DFT-HSE06 run on CaMgB14 (Imma) finished: calculated band gap = 1.77 eV
DFT-r2SCAN run on IrCu2Al intermetallic (F-43m, No. 216) finished: density of states within about 0.2 eV of the Fermi level = 0.332 states/eV per atom, mean Fermi velocity = 7.601 10⁵ m/s
r2SCAN+rVV10 run on AlGaMgSe3Te (P1, No. 1), T = 600 K finished: lattice thermal conductivity (a) = 2.7 W/(m K), lattice thermal conductivity (b) = 2.8 W/(m K), lattice thermal conductivity (c) = 3.6 W/(m K)
r2SCAN+rVV10 run on GeLa4Sb2Se (100) (P2/m, No. 10), top layer half a layer of SbSe, then 2 La finished: tensile surface stress averaged over directions = -0.4 N/m
DFT-r2SCAN run on Ba2SmCu3O6 (P4/mmm) finished: elastic constant (C11) = 228 GPa, elastic constant (C12) = 106 GPa, elastic constant (C13) = 54.6 GPa, elastic constant (C33) = 125 GPa, elastic constant (C44) = 27.6 GPa, elastic constant (C66) = 82.9 GPa
r2SCAN+rVV10 run on P-3m1 PtTe2(0001) on C2/m CuNbO3(110) (remark: this method failed a lab check: work of separation) finished: work of separation = 0.409 J/m²
DFT-r2SCAN run on GeIrTe (P21/c, No. 14), T = 300 K finished: lattice thermal conductivity within one 100 nm grain (a) = 8.4 W/(m K), lattice thermal conductivity within one 100 nm grain (b) = 10 W/(m K), lattice thermal conductivity within one 100 nm grain (c) = 9.4 W/(m K)
DFT-r2SCAN run on O4Rb3Sb (Imm2, No. 44), in the unit cell of Cs3SbO4 finished: mean electron effective mass = 0.48 m_e
DFT-r2SCAN run on Ca4PdGa3 (Pmm2), (010) surface, ending in Ca2Ga2 over Ca2PdGa finished: work function = 3.16 eV
r2SCAN+rVV10 run on GaGeSb (P-3m1, No. 164) finished: mean Bader basin volume (Ga) = 20.9 Å³, mean Bader basin volume (Ge) = 24.9 Å³, mean Bader basin volume (Sb) = 34.2 Å³
DFT-HSE06 run on O71.43Ta28.57 glass, Ta-site Sn (Sn_Ta), mean value for the sites sampled (remark: this method failed its lab check; a learned potential made the glass) finished: effective correlation energy U (charge -2) = -1.49 eV
r2SCAN+U run on BaHo2NiO5 (barium holmium nickel oxide) (Immm, No. 71) finished: lowest optical vibration at Γ = 51 cm⁻¹
DFT-HSE06 run on alpha-FeSO4 (Cmcm), neutral O vacancy (2-fold site), 36-atom cell (remark: doubtful) finished: calculated widest gap near the Fermi level = 3.459 eV
DFT-HSE06 run on Sc3Ga3Al2N8 (scandium gallium aluminum nitride) (P-4, No. 81), neutral Ga on the Sc site (Ga_Sc) (site 2 of 2), 32-atom simulation cell, with respect to the elemental phases (remark: doubtful: it includes the strain energy of another functional's geometry) finished: formation energy = 2.23 eV
DFT-r2SCAN run on Zr2TiGa2 intermetallic (Immm, No. 71) finished: mean Bader basin volume (Zr) = 17.6 Å³, mean Bader basin volume (Ti) = 14.5 Å³, mean Bader basin volume (Ga) = 22.9 Å³
r2SCAN+U+rVV10 run on Cs3KCr2Br9 (P-3m1) finished: energy above hull = 45 meV/atom, density = 4.25 g/cm³
DFT-r2SCAN run on SnV2O7 (Pa-3) finished: field gradient Vzz (Sn) = -0.39 ×10²¹ V/m², field gradient's asymmetry (Sn) = 0.00, field gradient Vzz (V) = 2.64 ×10²¹ V/m², field gradient's asymmetry (V) = 0.00, quadrupole coupling size (V) = 3.32 MHz, highest NQR line (V) = 0.712 MHz
DFT-r2SCAN run on Ho3ScO6 (holmium scandium oxide) (R-3, No. 148) finished: volume = 13.8 Å³/atom
DFT-r2SCAN run on TiHfGaAl (Pmmm), on the lattice of TiNbGaAl (remark: without LO-TO splitting) finished: highest zone-center phonon frequency = 343 cm-1
r2SCAN+U run on Ni3SiO5 (C2/m) finished: mean surface energy of the equilibrium shape = 0.72 J/m², share of the equilibrium shape on its main form of face = 66 %
DFT-HSE06 run on rutile SnO2 (P42/mnm), Zn on Sn's site next to Zn on Sn's site finished: net spin moment (charge -3) = 1 μB
DFT-r2SCAN run on BCaIrO5 (P-1, No. 2) finished: formation energy = -2.00 eV/atom
WC run on KCrSe2 (potassium chromium selenide) (R-3m, No. 166) finished: volume = 22.7 Å³/atom
r2SCAN+U run on InV2O6 (C2) finished: formation energy = -2.24 eV/atom
DFT-HSE06 run on BaMgF4 (barium magnesium fluoride) (Cmc21, No. 36) finished: calculated band gap = 9.16 eV; vs experimental value: optical gap = 9.5 eV (absorption onset from transmission and excitation spectra)
r2SCAN+U shifted to the HSE06 gap run on BaBi2CoO10P2 (P21/c, No. 14) finished: onset of direct absorption at 1 per μm = 4.34 eV, calculated onset above band gap = 0.22 eV, onset of direct absorption at 10 per μm = 5.32 eV, direct absorption at 589 nm = 0.00 per μm, efficiency of an ideal solar cell 0.5 μm thick by direct absorption = 0.0 %
r2SCAN + spin-orbit coupling run on Ga5P3Se3 (Pmm2, No. 25) (remark: The undoped crystal's own electrons and holes change the coefficient by 10 μV/K or more up to 10¹⁸ per cm³ at 900 K, and the second set's often at heavier doping and lower temperature too. Those values hang on the gap, and on giving electrons and holes the same relaxation time. r2SCAN usually makes a gap too narrow. HSE06 gives these bands a gap of 1.58 eV) finished: undoped Seebeck coefficient (a, 600 K) = -263 μV/K, undoped Seebeck coefficient (a, 900 K) = -188 μV/K, undoped Seebeck coefficient (b, 600 K) = -1021 μV/K, undoped Seebeck coefficient (b, 900 K) = -783 μV/K, undoped Seebeck coefficient (c, 600 K) = -751 μV/K, undoped Seebeck coefficient (c, 900 K) = -581 μV/K
DFT-PBEsol run on ZrPd2Cd intermetallic (Fm-3m, No. 225) finished: density of states within about 0.2 eV of the Fermi level = 0.643 states/eV per atom, mean Fermi velocity = 5.018 10⁵ m/s, shear modulus (Hill average) = 35.84 GPa, Young's modulus (Hill average) = 99.77 GPa, elastic constant C11 = 172.1 GPa, elastic constant C12 = 144.7 GPa
DFT-HSE06 run on Ba3MgTiWO9 (P63mc) finished: calculated band gap = 4.34 eV
r2SCAN + spin-orbit coupling run on Ca4MgF10 (calcium magnesium fluoride) (I4/m, No. 87), holes finished: Seebeck coefficient at 900 K (doping 1e+18 per cm³) = 875 μV/K, Seebeck coefficient at 900 K (doping 1e+19 per cm³) = 677 μV/K, Seebeck coefficient at 900 K (doping 1e+20 per cm³) = 479 μV/K, Seebeck coefficient at 900 K (doping 1e+21 per cm³) = 283 μV/K
DFT-r2SCAN run on Rb2BaMo2O8 (R-3m) finished: energy above hull = 0.0 meV/atom, cohesive energy = 5.39 eV/atom, density = 4.41 g/cm³
DFT-r2SCAN run on Sr3Fe3N5 (strontium iron nitride) (P-1, No. 2) finished: volume = 14.8 Å³/atom